WTiC2 (P-6m2) was studied in PBE, where its mean atomic volume equals 10.6 Å^3/atom.
HfMoN (No. 156) (same cell size and shape as HfMoC) was studied in PBEsol, where its calculated band-gap energy equals 0.00 eV.
La3Pt3Bi4 (I-43d) was studied in r2SCAN, where its bulk elastic modulus equals 79 GPa.
Cs$_{3}$SbTe$_{4}$ (No. 217) was studied in r2SCAN+rVV10, where its D$_{calc}$ equals 4.60 g/cm3, its decomposition energy ΔE$_{d}$ (compound minus competing phases) equals 37 meV/atom and its energy of cohesion equals 2.73 eV per atom.
NiSi$_{2}$ (No. 225) (under +1.5% shear between [001] and [110]) was studied in GFN1-xTB (tight binding), where its lowest zone-centre optic mode frequency (negative when imaginary) equals 174.4 cm^-1.
K3Cu3P2 (R-3m) was studied in r2SCAN+rVV10, where its net magnetization equals 0.00 μ_B/atom.
Within LDA, B$_{2}$GaP$_{3}$ (No. 156) is found to have a Hill shear modulus of 87.39 GPa, a VRH-averaged elastic modulus E of 213.8 GPa, an elastic stiffness constant C$_{11}$ of 234.5 GPa, an elastic stiffness constant C$_{12}$ of 59.06 GPa, an elastic stiffness constant C$_{13}$ of 65.52 GPa and an elastic stiffness constant C$_{33}$ of 325.2 GPa.
marcasite-type FeSe$_{2}$ (uniaxial strain ∥ [001]: -2%) was studied in HSEsol, where its calculated E$_{g}$ (direct) equals 1.929 eV.
Within r2SCAN, AgCs$_{2}$F$_{8}$Zr (No. 83) is found to have a formation enthalpy of -3.05 eV per atom.
Within r2SCAN+rVV10, Cl$_{3}$LuY (No. 12) (remark: without LO-TO splitting) is found to have an ω$_{max}$(Γ) of 272 cm^-1.
Within VASP (PBEsol with hybrid band edges), Ge, doped with 10^19.88 cm⁻³ Ga, grown at 800 °C is found to have a log10 of the free hole concentration p in cm⁻³ of 19.88, an acceptor level above the valence band maximum of 0.00817 eV, a log10 of the compensating charge concentration in cm⁻³ of 12.39, a log10 of the solubility limit in cm⁻³ of 20.58 and a thermodynamic supersaturation of -0.442 eV.
Within our DFT code (LDA, rigid bands), Br|Si2Ge1|Br with 6×10¹² electrons per cm² is found to have a band gap change due to the Stark effect of -95 meV.
Within PET-OMat-S (machine-learned potential), LiBSnO4 (I-4) is found to have a lowest zone-centre optic mode frequency (negative when imaginary) of 187.3 cm^-1, a lattice thermal conductivity (κ$_{xx}$ + κ$_{yy}$ + κ$_{zz}$)/3 at 300 K of 7.811 W/(m·K), a lattice thermal conductivity κ$_{⊥}$ (normal to c) at 300 K of 8.016 W/(m·K), a c-axis lattice thermal conductivity at 300 K of 7.403 W/(m·K) and a directionally averaged lattice thermal conductivity at 300 K without isotope scattering of 8.013 W/(m·K).
Within GW (G0W0 from PBEsol), wurtzite GaN (P63mc) (-2% biaxial strain in the (0001) plane) is found to have a calculated E$_{g}$ (direct) of 3.248 eV. Experimentally, unstrained GaN (2H, P63mc) has a band gap of 3.39 eV (direct).
Within HSE06, AuMn$_{2}$NaP$_{2}$ (No. 107) is found to have a calculated band-gap energy of 0.91 eV.
Within r2SCAN, PReRu (No. 62) is found to have a shear modulus of 143 GPa and a Young's modulus E of 370 GPa.
Within PBE+D3(BJ), a nanosheet of ordered In$_{0.5}$Ga$_{0.5}$S (No. 164) (1 layer thick) is found to have a cleavage energy E$_{cl}$ of 0.29 J/m².
AuNa (No. 166) was studied in anisotropic Eliashberg theory in PBEsol, where its superconducting critical temperature T$_{c}$ (anisotropic Migdal–Eliashberg) equals 0.0 K.
AlB$_{2}$N$_{3}$ (No. 12) (P = 2 GPa) was studied in rev-vdW-DF2, where its calculated band-gap energy equals 2.60 eV.
Zr2Ni (I4/mcm) was studied in PBEsol, where its ab-plane electron-phonon resistivity at 300 K equals 62.78 micro-ohm cm, its phonon-limited electrical resistivity ρ$_{c}$ at 300 K equals 72.34 micro-ohm cm, its electron-phonon coupling parameter equals 0.725 and its electronic mean free path ℓ at 300 K equals 2.301 nm.
Within r2SCAN, As$_{2}$Mg$_{6}$O$_{21}$V$_{4}$ (No. 5) is found to have a formation enthalpy of -2.53 eV per atom.
KNb$_{2}$O$_{6}$Tl (No. 160) was studied in r2SCAN, where its D$_{calc}$ equals 6.49 g/cm3, its decomposition energy ΔE$_{d}$ (compound minus competing phases) equals 36 meV/atom and its energy of cohesion equals 5.80 eV per atom.
Within HSEsol, the (11$\bar{2}$0) facet of ordered In$_{0.5}$Al$_{0.5}$As (No. 156) (8.3-Å-thick slab) is found to have a surface electron affinity of 3.63 eV.
O$_{11}$Sc$_{8}$ (No. 2) was studied in r2SCAN, where its formation enthalpy equals -3.69 eV per atom.
α-Sn was studied in PBEsol+SOC, where its calculated band-gap energy equals 0.00 eV. As measured, Sn (Fd-3m) has a band gap of 0 eV (at an unstated temperature).
Within r2SCAN+rVV10, Cs$_{2}$I$_{4}$Pd (No. 123) is found to have a mean atomic volume of 49.0 Å^3/atom.
B$_{2}$PSb (No. 160) was studied in PBEsol, where its elastic stiffness constant C$_{33}$ equals 319.9 GPa, its elastic stiffness constant C$_{44}$ equals 98.15 GPa, its Hill-averaged Poisson ratio equals 0.169, its Vickers hardness (empirical model) equals 16.52 GPa, its longitudinal wave speed c$_{L}$ in a polycrystal equals 7.449 km/s and its transverse wave speed c$_{T}$ in a polycrystalline solid equals 4.700 km/s.
O$_{6}$PbSnSrTi (No. 160) was studied in LDA+U (remark: doubtful: it includes the strain energy of another functional's geometry), where its mixing energy relative to Pb$_{2}$TiSnO$_{6}$ and Sr$_{2}$TiSnO$_{6}$ in the R3m structure equals 2.474 meV/atom.
Cs$_{2}$PdTe$_{2}$ (No. 71) was studied in PBEsol, where its frequency of the most intense Raman mode above 50 cm⁻¹ equals 146 cm^-1, its Raman efficiency of the most intense line above 50 cm⁻¹ equals 1675.1 10⁻⁹ per cm and steradian, its Raman efficiency summed over all non-longitudinal modes above 50 cm⁻¹ equals 3247.5 10⁻⁹ per cm and steradian, its strongest-peak-to-total Raman area ratio A$_{peak}$/A$_{total}$ equals 52 % and its maximum zone-center phonon frequency without the nonanalytic correction equals 200 cm^-1.
4H-SiC with aluminum doping of 10^18.34 cm⁻³ for a growth temperature of 1500 °C and an anion share of 1 was studied in HSE06 defect energies in mass action (remark: in holes, at the solubility limit), where its log₁₀(doping limit/cm⁻³) equals 18.08.
CrGeS$_{4}$Tl (No. 10) was studied in r2SCANh, where its r2SCANh band gap equals 1.17 eV and its minimum direct gap minus fundamental gap from r2SCANh equals 0.45 eV.
Within r2SCAN, C$_{4}$N$_{4}$PtZn (No. 132) is found to have a formation enthalpy of 0.09 eV per atom.